Within r2SCAN, ordered CoGa0.8Al0.2 (space group P4/mmm) is found to have an elastic constant (C11) of 250 GPa, an elastic constant (C12) of 150 GPa, an elastic constant (C13) of 136 GPa, an elastic constant (C33) of 318 GPa, an elastic constant (C44) of 127 GPa and an elastic constant (C66) of 137 GPa.
Au2PuRbSb2 (space group P-3m1) was studied in r²SCAN+rVV10, where its computed band gap equals 0.00 eV.
Zn2AuLaSi (space group Imm2) (on the lattice of LaAuZn2Ge) was studied in HSE06, where its density of states within about 0.2 eV of the Fermi level equals 0.307 states/eV per atom.
SrFe3P3O12 (space group Imma) was studied in r²SCAN+U, where its bulk over shear modulus equals 2.00, its longitudinal sound speed equals 7.06 km/s, its transverse sound speed equals 3.87 km/s, its mean sound speed equals 4.31 km/s, its Debye temperature equals 558 K and its minimum lattice thermal conductivity equals 1.6 W/(m K).
Within r2SCAN, AgFe2Ti3 (space group P4/mmm) is found to have a bulk modulus of 122 GPa.
C6H6BrFeNO3S2 (space group P2_1/c) was studied in r²SCAN+rVV10, where its energy above hull equals 263 meV/atom, its cohesive energy equals 4.68 eV/atom and its density equals 2.13 g/cm³.
tetradymite (Bi14Te13S8) (at 300 K) was studied in r²SCAN+rVV10, where its median speed (heat carriers along the worst direction) equals 1.0 km/s and its median lifetime (heat carriers along the worst direction) equals 79 ps.
Positive charge carriers (holes) in alpha-phosphorus(V) nitride (space group C2/c) was studied in r²SCAN+SOC, where its Seebeck coefficient at 900 K (doping 1e+18 per cm³) equals 672 μV/K, its Seebeck coefficient at 900 K (doping 1e+19 per cm³) equals 475 μV/K and its Seebeck coefficient at 900 K (doping 1e+20 per cm³) equals 283 μV/K.
Within r2SCAN, Rh2FeSi (space group I4/mmm) is found to have a reflectance (450 nm) of 56 %, a reflectance (550 nm) of 52 %, a reflectance (633 nm) of 48 % and a reflectance (650 nm) of 48 %.
Within r²SCAN+rVV10, Ba2S (space group P4/nmm) is found to have a mean Bader charge (Ba) of 0.76 e and a mean Bader charge (S) of -1.52 e.
As measured, Co4N (Pm-3m) has an ordered moment of 1.43 μB (film, for Co, 300 K, XMCD). antiperovskite tetracobalt nitride (+1.5% biaxial strain in the (001) plane) was studied in PBEsol, where its density of states within about 0.2 eV of the Fermi level equals 1.336 states/eV per atom, its spin polarisation near the Fermi level equals -80.07 %, its largest spin moment on one atom equals 1.926 μB, its energy relative to the unstrained cell equals 6.343 meV/atom and its mean in-plane stress, positive in tension equals 7.193 GPa.
Within r²SCAN+rVV10, amorphous Hf55Y36Al9 oxide (remark: a learned potential made the glass) is found to have a Cahill-Pohl minimum thermal conductivity at 300 K of 0.92 W/(m K), a Cahill-Pohl minimum thermal conductivity at high temperature of 1.0 W/(m K), a longitudinal speed of sound of 4.90 km/s and a transverse speed of sound of 2.59 km/s.
Ca6P3N (space group R-3) (at 600 K) was studied in r²SCAN+rVV10, where its median free path (heat carriers) equals 21 nm, its median speed (heat carriers) equals 2.9 km/s and its median lifetime (heat carriers) equals 7.2 ps.
Within r2SCAN, the Mössbauer signal from 193Ir nuclei in IrRh2Co (space group Pmmm) is found to have an isomer shift against Ir metal (Ir) of 0.72 mm/s.
LaYO2CN2 (space group P3m1) was studied in r2SCAN (remark: signs depend on the cell's orientation), where its ions' part of the Pockels coefficient (r22) equals 0.63 pm/V, its ions' part of the Pockels coefficient (r51) equals -0.99 pm/V, its ions' part of the Pockels coefficient (r13) equals 0.22 pm/V and its ions' part of the Pockels coefficient (r33) equals -0.21 pm/V.
Within PBEsol, InKCs2I4 (space group P2/m) is found to have a lowest optical phonon at the zone centre (negative if imaginary) of 19.46 cm⁻¹, a mean electronic relative permittivity of 3.603 and a long-wavelength refractive index (mean over directions) of 1.898.
CaLaPt2As2 (space group P-3m1) was studied in r2SCAN, where its nearest neighbours (Pt–As) equals 2.48 Å, its nearest neighbours (Ca–Pt) equals 3.19 Å and its nearest neighbours (La–As) equals 3.23 Å.
Pt_i in amorphous Al40O60 (mean over sites) was studied in HSE06 (remark: this method missed its lab check; a learned potential made the glass), where its vertical level above valence band (charge +1 to 0) equals 4.15 eV, its vertical level below conduction band (charge +1 to 0) equals 1.32 eV, its vertical level above valence band (charge 0 to +1) equals 0.73 eV, its vertical level below conduction band (charge 0 to +1) equals 4.74 eV, its vertical level above valence band (charge -1 to 0) equals 2.48 eV and its vertical level below conduction band (charge -1 to 0) equals 2.98 eV.
NiMg6O8 (space group Fm-3m) was studied in r²SCAN+U, where its rms displacement along one axis at 0 K (Mg) equals 0.047 Å, its rms displacement along one axis at 0 K (Ni) equals 0.032 Å and its rms displacement along one axis at 0 K (O) equals 0.050 Å.
stannite InZn2CuS4 (space group I-42m) was studied in PET-OMAD-S (machine-learned potential), where its mean lattice thermal conductivity at 300 K equals 14.16 W/(m K), its lattice thermal conductivity across the c axis at 300 K equals 14.15 W/(m K), its lattice thermal conductivity along the c axis at 300 K equals 14.18 W/(m K) and its mean lattice thermal conductivity at 300 K with a single isotope of each element equals 14.46 W/(m K).
Rb4ClBr3 (space group Pm-3m) (+2.4% uniaxial strain along [110], other dimensions held) was studied in BEEF-vdW, where its lowest optical phonon at the zone centre (negative if imaginary) equals 29.49 cm⁻¹.
TaZrLaN3 (space group P2_1/m) was studied in r2SCAN, where its interband ε2 (3 eV) equals 9.3 and its interband ε2 (5 eV) equals 6.0.
Pd3IrGe4 (space group Pm) was studied in r2SCAN, where its permittivity at 633 nm (ε1) equals 5.5 and its permittivity at 633 nm (ε2) equals 21.
Within r²SCAN+rVV10, Ti4MnS8 (space group P-3m1) is found to have an electrons per atom (filled shells, Mn 3d) of 5.5, a band centre from the Fermi level (filled shells, Mn 3d) of -3.57 eV, an electrons per atom (filled shells, Ti 3d) of 2.7, a band centre from the Fermi level (filled shells, Ti 3d) of -3.45 eV, an electrons per atom (filled shells, S 3p) of 4.6 and a band centre from the Fermi level (filled shells, S 3p) of -3.78 eV.
Within HSE06+SOC, SbS2 (space group C2/m) is found to have a undoped Seebeck coefficient with scattering by density of states (900 K) of -78 μV/K.
MnNiNd2O6 double perovskite was studied in r²SCAN+U, where its rms displacement along one axis at 0 K (Nd) equals 0.032 Å, its rms displacement along one axis at 0 K (Ni) equals 0.037 Å, its rms displacement along one axis at 0 K (Mn) equals 0.033 Å and its rms displacement along one axis at 0 K (O) equals 0.055 Å.
amorphous Al56Zr39Ti5 oxide was studied in r²SCAN+rVV10 (remark: a learned potential made the glass), where its density equals 4.24 g/cm³.
V2CuBaO7 (space group Pnma) was studied in r2SCAN, where its energy of formation equals -2.48 eV/atom.
Within r²SCAN+U, MoYF6 (space group R-3) is found to have a bulk over shear modulus of 0.43, a longitudinal sound speed of 2.63 km/s, a transverse sound speed of 1.98 km/s, a mean sound speed of 2.12 km/s, a Debye temperature of 242 K and a minimum lattice thermal conductivity of 0.54 W/(m K).
Pbcn W2C(010) on R-3m Bi(0001) was studied in r²SCAN+rVV10, where its work of separation equals 1.97 J/m², its shortest distance across equals 2.53 Å and its contact potential equals 0.678 eV.
Within r²SCAN+U, Co4LaSr3O12 (space group Pm) is found to have a nearest neighbours (Co–O) of 1.83 Å, a nearest neighbours (La–O) of 2.45 Å and a nearest neighbours (Sr–O) of 2.49 Å.
Within r2SCAN, lanthanum dicyanamide (LaC6N9) (space group Cmcm) is found to have an energy above hull of 279 meV/atom, a cohesive energy of 5.84 eV/atom and a density of 2.31 g/cm³.